{"compound": "K₂TiW₃O₁₂", "space_group": "R3̄m, no. 166", "method": "r²SCAN", "energy separation ΔE to the next valence band [eV]": 0.00}
{"compound": "HoVO₃", "space_group": "Pnma, no. 62", "method": "r2SCAN+U", "mean onsite force constant of the holmium atoms [N/m]": 219, "mean onsite force constant of the vanadium atoms [N/m]": 335, "mean onsite force constant of the oxygen atoms [N/m]": 195}
{"compound": "Cs₂AuP", "space_group": "Cmcm, no. 63", "method": "HSE", "crystal density [g/cm3]": 5.745, "average nearest-neighbor distance [Å]": 3.027, "unit-cell parameter a [Å]": 10.97, "b lattice parameter [Å]": 7.697, "unit cell dimension c [Å]": 6.762, "average distance from the P site to its 2 nearest neighbors [Å]": 2.401}
{"compound": "Rb₄PbO₄", "space_group": "P1̄, no. 2", "system": "at T = 300 K", "method": "r²SCAN", "lattice contribution to the thermal conductivity [W m-1 K-1]": 0.82, "monoisotopic lattice thermal conductivity [W m-1 K-1]": 0.82, "lattice thermal conductivity at a grain size of 100 nm [W m-1 K-1]": 0.72, "phonon thermal diffusivity [mm²/s]": 0.51, "ρc_v [MJ/(m³ K)]": 1.61, "heat-capacity-weighted relative anharmonic linewidth (% of phonon frequency)": 7.5}
{"compound": "Cs₂AgHgBr₅", "space_group": "Cmc2₁, no. 36", "method": "r2SCAN+rVV10", "Cs 5p PDOS per atom integrated over occupied states": 6.0, "normalized first moment of the occupied Cs 5p projected density of states about the VBM [eV]": -6.96, "Ag 4d PDOS per atom integrated over occupied states": 9.9, "normalized first moment of the occupied Ag 4d projected density of states about the VBM [eV]": -1.92, "Hg 5d PDOS per atom integrated over occupied states": 10, "normalized first moment of the occupied Hg 5d projected density of states about the VBM [eV]": -5.83}
{"compound": "Ca₃Mg₃Ga₈", "space_group": "Immm, no. 71", "method": "r²SCAN", "atomic volume [Å3/atom]": 20.6}
{"compound": "CaPd₅As₂", "space_group": "Immm, no. 71", "method": "r²SCAN", "C44 [GPa]": 17.2, "C55 [GPa]": 36.3, "C66 [GPa]": 35.8}
{"compound": "Sc4Pt2Zn3", "space_group": "P-3m1", "method": "r²SCAN", "average QTAIM charge of Sc [e]": 1.55, "average QTAIM charge of Pt [e]": -2.20, "average QTAIM charge of Zn [e]": -0.60}
{"compound": "Zr₂Pt₂Cu₂InAl", "space_group": "P4̄m2, no. 115", "method": "r²SCAN", "distance between the nearest copper and aluminum atoms [Å]": 2.72, "distance between the nearest zirconium and copper atoms [Å]": 2.72, "distance between the nearest zirconium and platinum atoms [Å]": 2.72, "distance between the nearest platinum and indium atoms [Å]": 2.85}
{"compound": "Ga₆P₂AsSb₃", "space_group": "P3m1, no. 156", "system": "uniaxial [0001] strain of +3.6%", "method": "GGA-PBEsol", "min. optical phonon freq. at Γ (imag. as negative) [cm-1]": 32.64}
{"compound": "AuAsTe₄", "space_group": "C2/m, no. 12", "system": "uniaxially strained by +1.5% along [100], zero transverse strain", "method": "MACE-MPA-0 (machine-learned potential)", "min. optical phonon freq. at Γ (imag. as negative) [cm-1]": 23.92}
{"compound": "Ni2CuIn2", "space_group": "P-3m1", "system": "-3% biaxial strain in the (0001) plane", "method": "GGA-PBEsol", "DOS near EF (about ±0.2 eV) [states/eV per atom]": 0.572, "energy relative to the unstrained structure [meV per atom]": 20.05, "avg. in-plane stress (+ = tension) [GPa]": -6.480}
{"compound": "Sr₃AgF₇", "space_group": "Cmcm, no. 63", "method": "r²SCAN", "conduction-band density-of-states effective mass [m0]": 0.69, "effective DOS Nc (T = 300 K) [cm⁻³]": 1.4e+19, "energy difference between the first and second conduction bands [eV]": 1.59, "effective mass of holes [m0]": 6.0, "mdh* [m0]": 14, "valence-band effective DOS at 300 K [cm⁻³]": 1.2e+21}
{"compound": "Pb5ZnSe2Te4", "space_group": "P3m1", "method": "GGA-PBEsol", "remark": "doubtful", "mean electronic dielectric constant ε∞": 9.584, "directionally averaged long-wavelength refractive index": 3.096}
{"compound": "VRh₂Ir", "space_group": "Cmcm, no. 63", "method": "r²SCAN", "real relative permittivity (n² − k²) at 633 nm": 8.3, "dielectric loss factor ε″ at 633 nm wavelength": 65}
{"compound": "Ca₄BiAsO", "space_group": "I4/mmm, no. 139", "system": "randomly mixed alloy", "method": "HSE", "energy gap Eg from the VBM to the CB valley at k ≈ (0, 0, 0.48) [eV]": 1.80}
{"compound": "Ca₂Sb₂O₇", "space_group": "Fd3̄m, no. 227", "method": "HSE06 + spin-orbit coupling", "intrinsic Seebeck coefficient at 900 K with DOS scattering [uV/K]": -759}
{"compound": "Y₃InTe₂", "space_group": "Immm, no. 71", "method": "r2SCAN+rVV10", "Te 5s PDOS per atom integrated over occupied states": 1.6, "centroid of the occupied Te 5s PDOS (EF = 0) [eV]": -12.48, "Te 5p PDOS per atom integrated over occupied states": 4.5, "centroid of the occupied Te 5p PDOS (EF = 0) [eV]": -4.13}
{"compound": "CdMnH₂Cl₈", "space_group": "C2/m, no. 12", "method": "r2SCAN+U+rVV10 shifted to the HSE06 gap", "long-wavelength index of refraction": 2.00, "ε∞": 4.01, "RI at 589 nm": 2.21, "zero-frequency electronic birefringence Δn(0)": 0.125, "refractive-index anisotropy at 589 nm": 0.147, "E_onset (direct absorption, α = 1/μm) [eV]": 2.15}
{"compound": "Sr2PtGe", "space_group": "P21/m", "method": "r²SCAN", "position of the reflectivity dip [nm]": 450, "reflectivity at the dip [%]": 32}
{"compound": "VZnGa2", "space_group": "I-4m2", "method": "PET-MAD-S 1.6 (machine-learned potential)", "elastic modulus C44 [GPa]": 77.50, "Poisson's ratio (Hill)": 0.213, "isotropic aggregate VP [km/s]": 5.571, "S-wave velocity of the polycrystalline material [km/s]": 3.363, "Debye characteristic temperature from elastic data [K]": 458.0}
{"compound": "Sr₃Mg₃In₈", "space_group": "Immm, no. 71", "method": "r²SCAN", "plasma energy ħω_p along a [eV]": 3.7, "ωp (E ∥ b) [eV]": 2.9, "plasma frequency ωp along c [eV]": 4.2}
{"compound": "TaCrB4", "space_group": "Immm", "method": "r²SCAN", "nearest-neighbour spacing d(B–B) [Å]": 1.75, "distance between the nearest chromium and boron atoms [Å]": 2.38, "distance between the nearest tantalum and boron atoms [Å]": 2.38}
{"compound": "MnGaCr4S8", "space_group": "F-43m", "method": "r2SCAN + spin-orbit coupling", "orbital moment of Mn for a-axis magnetisation [Bohr magnetons]": 0.004, "orbital moment of Cr for a-axis magnetisation [Bohr magnetons]": -0.019}
{"compound": "LaInTeO₆", "space_group": "P312, no. 149", "method": "r²SCAN", "ε∞": 3.69, "ionic contribution to the dielectric constant": 9.93, "index of refraction (n)": 1.92, "double refraction": 0.072, "reflectivity below the band gap": 0.099, "high-frequency polarizability α∞ [Å³ per formula unit]": 14.7}
{"compound": "Sc7P3", "space_group": "P63mc", "system": "(0001) surface, ending in 3 P over 3 Sc", "method": "r²SCAN", "electron work function [eV]": 3.58}
{"compound": "BaAgAs", "space_group": "P6₃/mmc, no. 194", "system": "neutral As monovacancy, As-rich limit", "method": "r2SCAN+rVV10", "remark": "ends as Ag on As's site beside a vacancy of Ag", "formation energy before geometry optimization [eV]": 3.85, "ΔM_tot [Bohr magnetons]": 0.8}
{"compound": "enargite-type Cu₃PSe₄", "method": "TASK", "calculated smallest valence-to-conduction band gap at the same k-point [eV]": 0.682, "measured": "band gap = 1.35 eV (optical band gap)"}
{"compound": "MnSc₂Se₂S₂", "space_group": "Cm, no. 8", "system": "at T = 600 K", "method": "r²SCAN", "median phonon MFP for thermal transport [nm]": 9.3, "median vg of heat-carrying phonons [km/s]": 2.7, "median phonon scattering time for heat-carrying modes [ps]": 3.1}
{"compound": "BaSb₂O₆", "space_group": "P3̄1m, no. 162", "system": "Mo incorporated on the Sb sublattice", "method": "r2SCAN with HSE06 band edges", "zero-phonon energy for hole capture at a centre of charge 0 [eV]": 3.05, "Franck–Condon shift for hole capture at charge 0 [eV]": 0.88, "avg. phonon energy (h⁺ capture at q = 0) [meV]": 71, "HR factor S, lower limit (h⁺ capture, charge state 0)": 12.4, "ΔEb (classical, nonradiative hole capture, q = 0) [eV]": 1.34, "emission peak energy for radiative hole capture in charge state 0 [eV]": 2.17}
{"compound": "MnCu₂Ga", "space_group": "Fm3̄m, no. 225", "method": "OFR2", "atomic volume [Å3/atom]": 12.6}
{"compound": "beta′-AgZn(221) surface", "space_group": "Pm3̄m, no. 221", "method": "r²SCAN", "γ_surf [J/m²]": 1.09}